Formula, Symmetry, Method, Remark, Bulk-to-shear modulus ratio, Speed of longitudinal sound waves [km/s], Shear-wave speed c_s [km/s], Average sound velocity [km/s], Debye temperature (Θ_D) [K], "κ_L,min [W m⁻¹ K⁻¹]", measured
RuMnLaSi2, I-4m2, r²SCAN, "metallic, and in good metals electrons carry most of the heat", 1.54, 5.84, 3.44, 3.82, 436, 1.0, -
SrBiCuOSe2, P21/m, r²SCAN, -, 2.08, 3.54, 1.92, 2.14, 228, 0.52, -
La2CaO2, I4/mmm, r2SCAN+rVV10, "metallic, and in good metals electrons carry most of the heat", 1.49, 3.86, 2.30, 2.55, 244, 0.49, -
ordered Mg0.5Zn0.5SiP2, I-4, r²SCAN, -, 1.84, 7.26, 4.08, 4.54, 498, 1.2, -
Os3URb2O12, C2, r²SCAN, -, 1.58, 5.32, 3.12, 3.46, 414, 1.0, -
marcasite-type RuSb2, Pnnm, r²SCAN, -, 1.43, 5.24, 3.15, 3.49, 373, 0.83, "Debye temperature = 359 K (single crystal, calorimetric, specific heat)"
RbCrP2O7, P21/c, r2SCAN+U, -, 1.40, 6.12, 3.71, 4.10, 513, 1.3, -
Ru5MnTi6, Immm, r²SCAN, "metallic, and in good metals electrons carry most of the heat", 1.99, 6.73, 3.69, 4.12, 506, 1.3, -
NaKSe, Pnma, r2SCAN+rVV10, -, 1.66, 3.99, 2.31, 2.56, 253, 0.53, -
strontium hydroxide iodide, Pnma, r²SCAN, -, 2.01, 3.17, 1.74, 1.93, 205, 0.47, -
Ga4Zn3AuY2, P-4m2, r²SCAN, "metallic, and in good metals electrons carry most of the heat", 2.22, 4.36, 2.32, 2.59, 293, 0.72, -
Rh7Fe, Fm-3m, r²SCAN, "metallic, and in good metals electrons carry most of the heat", 1.80, 6.24, 3.53, 3.92, 489, 1.3, -